With r2SCAN meta-GGA, we obtain for Ca2RhCuSn4 in Amm2, No. 38 a bulk modulus of 64 GPa. Calculations on the (01-12) ScAlCO surface in R-3m, No. 166 with r2SCAN+rVV10 (remark: about 1.2 eV less on a face of like energy) yield a surface semilocal ionisation energy of 3.36 eV and a surface semilocal electron affinity of 2.76 eV. With r2SCAN meta-GGA, we obtain for MnPd2 in Pnma, No. 62 a states at the Fermi level per eV per atom of its element (Mn 3d) of 0.080 and a states at the Fermi level per eV per atom of its element (Pd 4d) of 0.14. Calculations on p-type transport in rhombohedral BaCeO3 with HSE06 with spin–orbit coupling yield a Seebeck coefficient at 900 K (doping 1e+18 per cm³) of 785 μV/K, a Seebeck coefficient at 900 K (doping 1e+19 per cm³) of 587 μV/K, a Seebeck coefficient at 900 K (doping 1e+20 per cm³) of 392 μV/K and a Seebeck coefficient at 900 K (doping 1e+21 per cm³) of 217 μV/K. Calculations on Hf2AuC in R3m with optPBE-vdW yield a density of states within about 0.2 eV of the Fermi level of 0.921 states/eV per atom and a mean Fermi velocity of 2.783 10⁵ m/s. Calculations on AgCrF4 in P2_1/c, No. 14 with HSE06 hybrid DFT yield a calculated least direct gap of 4.02 eV. Calculations on the 193Ir nuclear gamma resonance (NGR) spectrum of Rh2IrSn4 in C2/m, No. 12 with r2SCAN meta-GGA yield an isomer shift against Ir metal (Ir) of -0.26 mm/s. Calculations on Fe2Ir2Co2GaSi in P-4m2, No. 115 with HSE03 yield a net moment of 1.3 μB/atom. Calculations on La2YO3 in P-3m1 (+2.4% biaxial strain in the (0001) plane, other dimensions held) with GGA-PBEsol yield a density of states within about 0.2 eV of the Fermi level of 0.459 states/eV per atom, an energy relative to the unstrained cell of 16.57 meV/atom and a mean in-plane stress, positive in tension of 6.812 GPa. With HSE06 hybrid DFT, we obtain for ZnAl2O4 spinel in Fd-3m, No. 227 a net moment of 0.0 μB/atom. With r2SCAN meta-GGA, we obtain for Na3B5O9·H2O in Pca2_1, No. 29 a hole mass (along a) of 1.5 m_e, a hole mass (along b) of 3.5 m_e and a hole mass (along c) of 48 m_e. With GGA-PBEsol, we obtain for Y3ZnGa2 in I4/mmm, No. 139 (I4/mmm atomic arrangement with 67% mixed pairs) a density of states within about 0.4 eV of the Fermi level of 0.575 states/eV per atom and an energy relative to the P4/mmm order of -8.399 meV/atom. With r2SCAN shifted to the HSE06 gap, we obtain for BaLaON in Pca2_1, No. 29 a calculated onset above band gap of 0.65 eV, an onset of direct absorption at 10 per μm of 3.43 eV, a direct absorption at 589 nm of 0.00 per μm and an efficiency of an ideal solar cell 0.5 μm thick by direct absorption of 7.0 %. With r2SCAN meta-GGA, we obtain for Sr6AsN in C2/m (-3% uniaxial strain along [100]) (remark: without LO-TO splitting) a top optical phonon of 285 cm-1. Calculations on Sc3RuGa2AlGe2 in Amm2, No. 38 with r2SCAN meta-GGA yield a states at the Fermi level per eV per atom of its element (Ge 4p) of 0.087. Calculations on SnAs in P6_3/mmc, No. 194 (fixed AlAs cell) with AM05 yield a density of states within about 0.2 eV of the Fermi level of 0.282 states/eV per atom and a mean Fermi velocity of 9.840 10⁵ m/s. With r2SCAN meta-GGA, we obtain for Ni4AgIn in F-43m a plasma frequency of 5.43 eV, a rms Fermi velocity of 4.25 ×10⁵ m/s, a resistivity times mean free path of 8.11 ×10⁻¹⁶ Ω m² and a spin polarisation of current of 34 %. Calculations on K6PuO6 in R-3 with r2SCAN+U yield an energy above hull of 0.0 meV/atom and a density of 3.92 g/cm³. With rVV10, we obtain for SiH4 in C2/c, No. 15 (at 8 GPa) a volume of 8 Å³/atom. With r2SCAN meta-GGA, we obtain for PdPtSbO6 in C2/c, No. 15 an energy above hull of 62 meV/atom, a cohesive energy of 4.11 eV/atom, a density of 8.41 g/cm³ and a formation energy with spin-orbit coupling of -0.855 eV/atom. With mBEEF, we obtain for Ge2S2SeTe in Cm, No. 8 (at 1 GPa) a density of states within about 0.2 eV of the Fermi level of 0.312 states/eV per atom. With r2SCAN meta-GGA, we obtain for Rh8Pt in I4/mmm, No. 139 a bulk modulus of 283 GPa. Measurements on Ru2NbAl (Fm-3m) find a volume of 14.43 Å³/atom (diffraction). Calculations on Ru2NbAl in Fm-3m, No. 225 with r2SCAN meta-GGA yield a volume of 15 Å³/atom. With PBEsol with spin–orbit coupling, we obtain for Hf2S in P6_3/mmc, No. 194 a plasma energy of 3.1 eV, a root mean square Fermi speed of 0.38 ×10⁶ m/s, a states of both spins at Fermi level of 0.48 per eV per atom, an electron phonon coupling lambda of 0.32, a transport electron phonon coupling of 0.38 and a phonon energy below which half of the transport coupling lies of 14 meV.